Simulation summary

With GW (G0W0@PBEsol), we obtain for Ga2S2Te [Cc] (uniaxial [100] strain of +3%) a computed direct band gap of 2.779 eV.

With HSE06 hybrid DFT, we obtain for In2Al4PSb5 [Cm] a computed direct band gap of 1.028 eV.

With HISS, we obtain for Mg14Si5O24 [Pbam] (+1% biaxial strain in the (001) plane) a computed direct band gap of 7.777 eV.

With DFT (PBEsol), we obtain for Li10Zn4O9 [P42/nmc] (+1.5% biaxial strain in the (001) plane) a computed direct band gap of 2.321 eV.

With B1WC, we obtain for Rb2Ga2SiGe [P-6m2] (+1% equibiaxial strain in (0001)) a computed direct band gap of 0.870 eV.

With HSE06 hybrid DFT, we obtain for MgZn3S2Se2 [Fmm2] a computed direct band gap of 2.945 eV.

Calculations on CdSnTeO6 [P312] (on the lattice of CdGeTeO6) with DFT (PBEsol) yield a computed direct band gap of 2.324 eV.

Calculations on HfZrTiS6 [P3m1] (uniaxial [11-20] strain of -1.5%) with HISS yield a computed direct band gap of 1.643 eV.

Calculations on B2NAs [P-4m2] (uniaxial [001] strain of +1.6%) with HSE06 hybrid DFT yield a computed direct band gap of 0.704 eV, a strain-induced change in total energy of 3.150 meV per atom and a σ_uniaxial (tensile > 0) of 6.917 GPa.

With SCAN0, we obtain for titanium(IV) oxide(B) (uniaxial [010] strain of -0.5%) a computed direct band gap of 5.694 eV. As measured, unstrained TiO2 (anatase, I41/amd) has a smallest direct gap of 3.98 eV (experiment quoted from earlier work).

With HSE03, we obtain for Cu2ZnSnSe3S [Cm] (in the Cu2CdSnSe3S lattice) a computed direct band gap of 0.501 eV. When Cu2ZnSn(S0.25Se0.75)4 (alloy, kesterite, I-4) is measured, the optical gap is 1.1 eV (film, solar cell absorber, S/(S+Se) ratio by EDS, external quantum efficiency).

Calculations on Ba3Hf2O7 [I4/mmm] with evGW0@r2SCAN yield a computed direct band gap of 5.204 eV.

With r2SCANh, we obtain for C16H8N2 [P-1] a computed direct band gap of 2.236 eV.

With DD-RSH-CAM, we obtain for Cs4AuCuAs2 [C2/m] a computed direct band gap of 2.126 eV.

With HSE06 hybrid DFT, we obtain for InB2N3 [P63/m] (under 1 GPa pressure) a computed direct band gap of 3.027 eV and a m_h* (harmonic average over directions) of 1.510 m_0.

With PBEsol0, we obtain for CdZn5Se4Te2 [P31m] (-0.8% equibiaxial strain in (0001)) a computed direct band gap of 2.347 eV.

With r2SCANh, we obtain for CdHgZn4S6 [P3m1] a computed direct band gap of 1.799 eV.

Calculations on Lu3CuGeS7 [P63] with HSE06 hybrid DFT yield a computed direct band gap of 2.751 eV.

With HSE06+D3, we obtain for C17H22B10 [P-1] (at 2 GPa) a computed direct band gap of 2.729 eV and a m_h* (harmonic average over directions) of 3.047 m_0.

With GW (G0W0@r2SCAN), we obtain for Pb2HgO2I2 [C2/m] a computed direct band gap of 3.151 eV.

With mBJ, we obtain for Li4Sn2S5O [Cm] a computed direct band gap of 1.955 eV.

Calculations on CsSrH2F [P4/mmm] (under 0.5 GPa pressure) with HSE06 hybrid DFT yield a computed direct band gap of 3.763 eV.

With vdW-DF3-opt2, we obtain for wolframite InTaO4 [P2/c] a computed direct band gap of 3.780 eV.

Calculations on MgCd4S4Te [R3m] (uniaxial [0001] strain of +2.4%) with HISS yield a computed direct band gap of 1.029 eV, a strain-induced change in total energy of 3.384 meV per atom and a σ_uniaxial (tensile > 0) of 1.753 GPa.

With HSE06 hybrid DFT, we obtain for Mg2Zn2S3Te [Amm2] (under 3 GPa pressure) a computed direct band gap of 2.062 eV.

With DFT (PBEsol), we obtain for SnZn6S7 [R3m] a computed direct band gap of 0.721 eV.

Calculations on orthorhombic-I ZrO2 [Pbca] (+1.6% biaxial strain in the (001) plane, other dimensions held) with evGW0@PBEsol yield a computed direct band gap of 5.539 eV. In experiments on unstrained ZrO2 (monoclinic, P21/c), the smallest direct gap is 5.3 eV (electron energy loss spectroscopy).

With RS-DDH, we obtain for NaLiSe [P42/mmc] a computed direct band gap of 4.082 eV.

Calculations on PbSnSe2 [Amm2] with MN15 yield a computed direct band gap of 2.176 eV.

Calculations on LiTlCd2F4Cl2 [I4mm] (under 1 GPa pressure) with HSE06 hybrid DFT yield a computed direct band gap of 4.822 eV.

Calculations on tungsten(IV) telluride (WTe2) [P-6m2] (-1.5% equibiaxial strain in (0001)) with HSE03 yield a computed direct band gap of 1.452 eV.

Calculations on SnSb2Te4 [R-3m] (under 1.5 GPa pressure) with HSE06 hybrid DFT yield a computed direct band gap of 0.318 eV.